DFT results

monoclinic Sr₂Ca₄TeS₅ (C2) by PET-MAD-S 1.6 (machine-learned potential) -> G_Hill 34.85 GPa, Young's modulus E in the Hill approximation 85.62 GPa, max. Γ phonon freq. (computed cell) 256.2 cm^-1, Poisson's ratio ν_H in the Hill approximation 0.228, polycrystalline longitudinal elastic wave velocity v_l 5.475 km/s, isotropic aggregate V_S 3.249 km/s
monoclinic La₄Te₃SeS₂ (Pm) by PET-OMat-S+D3(BJ) (machine-learned potential) -> G_Hill 15.65 GPa, Young's modulus E in the Hill approximation 39.56 GPa, max. Γ phonon freq. (computed cell) 207.6 cm^-1, enthalpy of mixing ΔH_mix from the R-3m end members La₂Te₂S and La₂Se₂S 3.707 meV atom⁻¹, Poisson's ratio ν_H in the Hill approximation 0.264
fluorite CeO₂ by GGA-PBEsol -> G_Hill 80.23 GPa, Young's modulus E in the Hill approximation 211.3 GPa, elastic stiffness c11 358.6 GPa, elastic stiffness c12 109.4 GPa, elastic stiffness c44 59.31 GPa, Poisson's ratio ν_H in the Hill approximation 0.317; vs lab value: shear modulus 82.7 GPa (cubic fluorite, ceramic, ultrasonic shear sound speed and XRD density), Young's modulus 249 GPa (fluorite, polycrystal, 298 K), C11 403 GPa (Brillouin scattering), C12 105 GPa (Brillouin scattering), C44 60 GPa (Brillouin scattering), Poisson's ratio 0.311 (cubic)
orthorhombic Si₆SnC₂Ge₃ (Fmm2) by GGA-PBEsol -> G_Hill 50.70 GPa, Young's modulus E in the Hill approximation 128.9 GPa, max. Γ phonon freq. (computed cell) 697.0 cm^-1, enthalpy of mixing ΔH_mix from the Fmm2 end members Si₂CGe and Si₂SnGe -6.914 meV atom⁻¹, Poisson's ratio ν_H in the Hill approximation 0.271, polycrystalline longitudinal elastic wave velocity v_l 6.383 km/s
rhombohedral Pb₇S₅SeTe (R3m) by r²SCAN -> G_Hill 30.53 GPa, Young's modulus E in the Hill approximation 77.10 GPa, elastic stiffness c11 92.89 GPa, elastic stiffness c12 29.31 GPa, elastic stiffness c13 41.20 GPa
tetragonal Ga₄C₂SSe (I-4) by PET-OMAD-S (machine-learned potential) -> G_Hill 63.67 GPa, Young's modulus E in the Hill approximation 157.9 GPa, elastic stiffness c11 162.7 GPa, elastic stiffness c12 66.21 GPa, elastic stiffness c13 73.90 GPa, elastic stiffness c33 159.3 GPa
Ba2TiPbO6 (Fm-3m) by GGA-PBEsol -> G_Hill 85.33 GPa, Young's modulus E in the Hill approximation 214.7 GPa, elastic stiffness c11 267.9 GPa, elastic stiffness c12 87.68 GPa, elastic stiffness c44 82.27 GPa
monoclinic Co₅Pd₂ (C2/m) by MEAM (force field) -> G_Hill 97.87 GPa, Young's modulus E in the Hill approximation 256.9 GPa, Poisson's ratio ν_H in the Hill approximation 0.312, polycrystalline longitudinal elastic wave velocity v_l 6.029 km/s, isotropic aggregate V_S 3.150 km/s, Θ_D (elastic) 455.7 K
monoclinic Ba₂Pd₂TeSeO₁₂ (C2) by MACE-MPA-0 (machine-learned potential) -> G_Hill 36.81 GPa, Young's modulus E in the Hill approximation 96.77 GPa, Poisson's ratio ν_H in the Hill approximation 0.315, polycrystalline longitudinal elastic wave velocity v_l 5.060 km/s, isotropic aggregate V_S 2.632 km/s, Θ_D (elastic) 352.6 K
cubic ScAgGa₂ (Fm-3m) by GGA-PBEsol -> G_Hill 21.95 GPa, Young's modulus E in the Hill approximation 60.83 GPa, Poisson's ratio ν_H in the Hill approximation 0.386, polycrystalline longitudinal elastic wave velocity v_l 4.076 km/s, isotropic aggregate V_S 1.760 km/s, Θ_D (elastic) 229.7 K
trigonal In₅GaP₆ (P3m1) by GFN1-xTB (tight binding) -> G_Hill 27.07 GPa, Young's modulus E in the Hill approximation 71.79 GPa, elastic stiffness c11 105.1 GPa, elastic stiffness c12 51.17 GPa, elastic stiffness c13 43.56 GPa, elastic stiffness c33 134.4 GPa
trigonal CaAl₂C₂ (P-3m1) by PET-OMat-S+D3(BJ) (machine-learned potential) -> G_Hill 111.7 GPa, Young's modulus E in the Hill approximation 260.1 GPa, elastic stiffness c11 296.8 GPa, elastic stiffness c12 65.25 GPa, elastic stiffness c13 48.88 GPa, elastic stiffness c33 249.8 GPa
MnAl6Ge2 (P-62m) by MACE-MPA-0 (machine-learned potential) -> G_Hill 21.36 GPa, Young's modulus E in the Hill approximation 58.82 GPa, elastic stiffness c11 110.9 GPa, elastic stiffness c12 69.06 GPa, elastic stiffness c13 66.41 GPa, elastic stiffness c33 94.17 GPa
orthorhombic LuGaTe₃ (Cmc2₁) by PET-OMat-S+D3(BJ) (machine-learned potential) -> G_Hill 14.95 GPa, Young's modulus E in the Hill approximation 38.02 GPa, Poisson's ratio ν_H in the Hill approximation 0.272
Ti4CoAu3 (P4/mmm) by MACE-MPA-0 (machine-learned potential) -> G_Hill 32.53 GPa, Young's modulus E in the Hill approximation 90.23 GPa, elastic stiffness c11 158.6 GPa, elastic stiffness c12 103.4 GPa, elastic stiffness c13 128.6 GPa, elastic stiffness c33 176.8 GPa
triclinic Ca₄PdPt₃In₂ (P1) by PET-OMAD-S (machine-learned potential) -> G_Hill 28.23 GPa, Young's modulus E in the Hill approximation 74.86 GPa, max. Γ phonon freq. (computed cell) 208.4 cm^-1, enthalpy of mixing ΔH_mix from the C2/c end members Ca₂Pt₂In and Ca₂Pd₂In -0.990 meV atom⁻¹, Poisson's ratio ν_H in the Hill approximation 0.326, polycrystalline longitudinal elastic wave velocity v_l 3.670 km/s